{"compound": "SnSr₂I₆", "space_group": "R3̄m", "system": "under an applied pressure of 1 GPa", "method": "r2SCAN+D3(BJ)", "mean atomic volume [Å3/atom]": 42}
{"compound": "ordered InP₀.₅Sb₀.₅", "space_group": "R3m", "method": "DFT-LDA", "mean atomic volume [Å3/atom]": 29}
{"compound": "Ga₄In₂P₃Sb₃", "space_group": "P3m1", "method": "PET-OMat-S (machine-learned potential)", "mean atomic volume [Å3/atom]": 27}
{"compound": "MgAs₂", "space_group": "I4₁22", "method": "r²SCAN", "mean atomic volume [Å3/atom]": 24}
{"compound": "Ag4AuZn3", "space_group": "Pmm2", "method": "r²SCAN", "mean atomic volume [Å3/atom]": 16}
{"compound": "monoclinic Li2ZrO3", "space_group": "C2/c", "method": "optB88-vdW", "mean atomic volume [Å3/atom]": 10}
{"compound": "PtPdSe₄", "space_group": "C2/m", "method": "r2SCAN+rVV10", "mean atomic volume [Å3/atom]": 20}
{"compound": "Co₅Ir₂Pt₃", "space_group": "P3m1", "system": "+1.5% (0001) biaxial strain", "method": "PET-OMat-S (machine-learned potential)", "mean atomic volume [Å3/atom]": 14}
{"compound": "infinite-layer CuSrO₂", "method": "HISS", "mean atomic volume [Å3/atom]": 13}
{"compound": "C10H7Br2NO2", "space_group": "P-1", "method": "r2SCAN+rVV10", "mean atomic volume [Å3/atom]": 12, "measured": "volume = 11.87 Å³/atom (120 K, diffraction)"}
{"compound": "YNi2Cu", "space_group": "R-3m", "method": "r²SCAN", "mean atomic volume [Å3/atom]": 14}
{"compound": "Tl₂GeClBr₃", "space_group": "Immm", "method": "HSE", "mean atomic volume [Å3/atom]": 34}
{"compound": "HgCu₂SiS₂Se₂", "space_group": "P1", "method": "r²SCAN", "mean atomic volume [Å3/atom]": 21}
{"compound": "MgRb₂I₃Cl", "space_group": "Immm", "method": "GGA-PBEsol", "mean atomic volume [Å3/atom]": 38}
{"compound": "Pt₃TiS₆Te₂", "space_group": "P3m1", "method": "r2SCAN+D3(BJ)", "mean atomic volume [Å3/atom]": 20}
{"compound": "C₁₂H₁₁NO₆", "space_group": "P1̄", "method": "r2SCAN+rVV10", "mean atomic volume [Å3/atom]": 9}
{"compound": "YSi₂N₃", "space_group": "Pba2", "method": "r²SCAN", "mean atomic volume [Å3/atom]": 13}
{"compound": "Co₂CuCl₆", "space_group": "C2/c", "method": "r2SCAN+U+rVV10", "mean atomic volume [Å3/atom]": 24}
{"compound": "Ta2IrAl5", "space_group": "C2/m", "system": "+2.4% uniaxial strain along [010]", "method": "GGA-PBEsol", "mean atomic volume [Å3/atom]": 16}
{"compound": "LaFe4Sb12", "space_group": "Im-3", "method": "r2SCANh", "mean atomic volume [Å3/atom]": 23}
{"compound": "Pd₄MgSr₂Sb₃", "space_group": "P4̄m2", "method": "PET-OMat-S (machine-learned potential)", "mean atomic volume [Å3/atom]": 23}
{"compound": "ordered Mg₀.₇₅Zn₀.₂₅S₀.₂₅Te₀.₇₅", "space_group": "R3m", "method": "PBEsol+D3(BJ)", "mean atomic volume [Å3/atom]": 29}
{"compound": "ZnHg₂Se₃", "space_group": "Cm", "method": "GGA-PBEsol", "mean atomic volume [Å3/atom]": 27}
{"compound": "BiSc₃Sb₂", "space_group": "P6₃/mmc", "method": "r²SCAN", "mean atomic volume [Å3/atom]": 26}